Calculated properties

Br5CoKSr (space group C2/c)
functional: r2SCAN+U+rVV10
calculated band gap: 3.34 eV

Lu(CH3ON)2(HCO2)3 (space group C2)
functional: r2SCAN meta-GGA
mean on site force constant (N): 903 N/m
mean on site force constant (H): 240 N/m
mean on site force constant (Lu): 233 N/m
mean on site force constant (C): 943 N/m
mean on site force constant (O): 431 N/m

Zn2GaPN4 (space group I-4), interstitial Ga
functional: HSE06 hybrid DFT
transition level above valence band (+1/0): 3.40 eV
transition level below conduction band (+1/0): 0.48 eV

GaRhTi2 (space group P4/mmm)
functional: r2SCAN meta-GGA
shear modulus: 40.5 GPa
Young's modulus: 112 GPa
Poisson ratio: 0.38
density: 7.37 g/cm³
hydrostatic bulk modulus: 153 GPa
universal anisotropy index: 3.8

alpha-magnesium pyrovanadate, -1% uniaxial strain along [010]
functional: N12
volume: 11.5 Å³/atom
measured: unstrained Mg2V2O7 (P21/c): volume = 11.74 Å³/atom (diffraction)

Au2Cu3Sr (space group P6/mmm)
functional: r2SCAN meta-GGA
reflectance (450 nm): 51 %
reflectance (550 nm): 58 %
reflectance (633 nm): 65 %
reflectance (650 nm): 67 %

LuCmTe3 (space group Cmcm)
functional: r2SCAN+rVV10
volume: 31.4 Å³/atom

W3FeB4 (space group Pmm2)
functional: r2SCAN meta-GGA
remark: metallic, and in good metals electrons carry most of the heat
bulk over shear modulus: 1.62
longitudinal sound speed: 6.57 km/s
transverse sound speed: 3.82 km/s
mean sound speed: 4.24 km/s
Debye temperature: 588 K
minimum lattice thermal conductivity: 1.7 W/(m K)

SrSc2O4 (strontium scandate) (space group Cmcm), at 600 K
functional: r2SCAN meta-GGA
lattice thermal conductivity (a): 5.5 W/(m K)
lattice thermal conductivity (b): 3.5 W/(m K)
lattice thermal conductivity (c): 4.0 W/(m K)

B2Co3Ga2 (space group Cmmm), on the lattice of Co3Al2B2
functional: r2SCAN meta-GGA
lowest optical phonon at the zone centre (negative if imaginary): 86.49 cm⁻¹

ordered Sn0.25Si0.75 (space group P-3m1)
functional: SG4
remark: without LO-TO splitting
highest zone-center phonon: 470 cm-1

PdScF6 (space group P-1)
functional: r2SCAN shifted to the HSE06 gap
refractive index at 589 nm (nearly perpendicular to the bc plane): 1.68
refractive index at 589 nm (at 26° from c): 1.71
refractive index at 589 nm (at 52° from b): 1.75

As4Ca3Cu2Zn2 (space group P-3m1), arsenic monovacancy, site 2d at 1/3 2/3 0.39
functional: r2SCAN with HSE06 band edges
remark: further charges may be stable
unpaired electrons (charge +1): 0.00
unpaired electrons (charge 0): 1
unpaired electrons (charge -1): 0.00

Ba3Gd2P4S16 (space group Pbcn)
functional: BEEF-vdW
lattice constant a: 19.554 Å
lattice constant b: 10.486 Å
lattice constant c: 12.926 Å
measured: a = 19.127, b = 10.28, c = 12.648 Å (293 K, diffraction, on the paper's own axes)

Co2La2Mg (space group Immm)
functional: r2SCAN meta-GGA
mean Bader basin volume (La): 25.4 Å³
mean Bader basin volume (Mg): 11.3 Å³
mean Bader basin volume (Co): 26.3 Å³

O11Sn4Sr4 (space group Pm)
functional: r2SCAN meta-GGA
spontaneous polarisation: 2.7 μC/cm²
switching barrier upper bound: 18.1 meV/atom
polar well depth upper bound: 18.1 meV/atom
ideal switching field upper bound: 118 MV/cm
non-polar reference's energy above the crystal: 18.1 meV/atom